Computed values

According to r2SCAN meta-GGA, Cu2ThO4 [I4_1/a] has an atomic volume of 11.9 Å³ per atom.
According to PET-OMAD-S (machine-learned potential), ordered Mg0.5Zn0.5O [R-3m] has an atomic volume of 9.5 Å³ per atom.
At the r2SCAN+rVV10 level, Lu2AgCuTe4 [P2/m] shows an atomic volume of 27.9 Å³ per atom.
At the r2SCAN+rVV10 level, MnRuCl6 [C2/c] shows an atomic volume of 22.7 Å³ per atom.
At the r2SCAN+rVV10 level, Bi8GaB23S48 [P1] shows an atomic volume of 22.0 Å³ per atom.
At the r2SCAN meta-GGA level, Au(IO3)2 [P2_1/c] shows an atomic volume of 18.7 Å³ per atom.
At the r2SCAN+rVV10 level, KLi4Bi2I [P4/mmm] shows an atomic volume of 28.4 Å³ per atom.
According to DFT (PBEsol), B2 AuLu has an atomic volume of 21.1 Å³ per atom. When it is measured, the volume is 21.35 Å³/atom (diffraction).
At the PET-OMAD-S (machine-learned potential) level, CaLa3 [Pm-3m] shows an atomic volume of 35.8 Å³ per atom.
According to vdW-DF3-opt2, KNaAu2Te2 [Ibam] has an atomic volume of 32.8 Å³ per atom.
According to r2SCAN+rVV10, barium hexaselenodiphosphate(IV) (Ba2P2Se6) [P2_1/c] has an atomic volume of 28.6 Å³ per atom. Experiment gives Ba2P2Se6 (P21/c) a volume of 28.68 Å³/atom (diffraction).
According to r2SCAN meta-GGA, tantalum(V) oxide (Ta2O5) [P6/mmm] has an atomic volume of 20.7 Å³ per atom. In experiments on Ta2O5 (Pmmm), the volume is 12.73 Å³/atom (diffraction).
At the MS2 level, trilithium antimonide (Li3Sb) [Fm-3m] shows an atomic volume of 17.2 Å³ per atom. In the lab, Li3Sb (Fm-3m) shows a volume of 17.64 Å³/atom (diffraction).
At the HSE06 hybrid DFT level, alabandite (manganese monosulfide) shows an atomic volume of 17.6 Å³ per atom. When it is measured, the volume is 17.82 Å³/atom (diffraction).
At the r2SCAN+rVV10 level, Zn2GaAsTe2 [Imm2] shows an atomic volume of 26.2 Å³ per atom.
At the r2SCAN meta-GGA level, CsKRuO4 [P-3m1] shows an atomic volume of 20.2 Å³ per atom.
At the DFT (PBEsol) level, rock-salt lanthanum monophosphide shows an atomic volume of 26.7 Å³ per atom. Experimentally, LaP (Fm-3m) has a volume of 27.34 Å³/atom (diffraction).
According to r2SCAN+U, Co4O(PO4)2Cl [C2] has an atomic volume of 12.2 Å³ per atom.
According to r2SCAN meta-GGA, fcc calcium metal [Fm-3m] has an atomic volume of 43.1 Å³ per atom. Experiment gives it a volume of 43.63 Å³/atom (299 K, diffraction).
According to DFT (PBE), Be2TiN2 [P6_3/mmc] has an atomic volume of 7.6 Å³ per atom.
At the DFT (PBE) level, Ti3GaB2 [P2/m] shows an atomic volume of 12.9 Å³ per atom.
According to r2SCAN meta-GGA, Na2TaNbS4 [P-6m2] has an atomic volume of 17.7 Å³ per atom.
According to DFT-LDA, delafossite CuInO2 [R-3m] has an atomic volume of 13.2 Å³ per atom. In experiments on it, the volume is 13.60 Å³/atom (diffraction).
According to DFT (PBEsol), L12 Pt3Ge [Pm-3m] has an atomic volume of 15.0 Å³ per atom.